spinel CdCr2Se4 (Fd-3m): calculated and measured properties

Highest zone-center phonon (calculated without LO-TO splitting). Calculations give 289 cm⁻¹ with r²SCAN. Experiment gives 288 cm⁻¹ (infrared spectroscopy).

Band gap. Calculations give 1.03 eV with mBJ, 1.71 eV with B3LYP, on the r2SCAN structure, 0.38 eV with PBE, 0.90 eV with r2SCAN+rVV10, 0.54 eV with revTPSS, 1.00 eV with PBEsol-1/2, on the r2SCAN structure, 1.26 eV with HSE06, 1.93 eV with PBE0, 0.00 eV with LDA (VWN), 0.28 eV with rev-vdW-DF2, 0.39 eV with PBEsol with ACBN0's U's, on the r2SCAN structure, 0.13 eV with AM05, 0.88 eV with r²SCAN and 0.36 eV with HLE17, on the r2SCAN structure. Experiment gives 1.35 eV (optical gap, spinel, 190 K, optical absorption edge) and 1.3 eV (300 K).

Curie-Weiss temperature. Calculations give 298 K with r²SCAN and 297 K with r2SCAN+rVV10 fit to orders. Experiment gives 204 K.